Reported measurements

Tb2Ti2O7 (cubic pyrochlore, Fd-3m, Z = 8, approximate value) | measured | volume of the conventional unit cell 1030 Å³
MnInO3 (P63cm, Z = 6, single crystal, 10 K, synchrotron single-crystal X-ray diffraction) | measured | volume of the conventional unit cell 344 Å³
FeF2 (rutile, P42/mnm, 6 atoms per cell) | measured | volume of the conventional unit cell 73 Å³
Cu2Se (F-43m, Z = 4, diffraction) | measured | volume of the conventional unit cell 199 Å³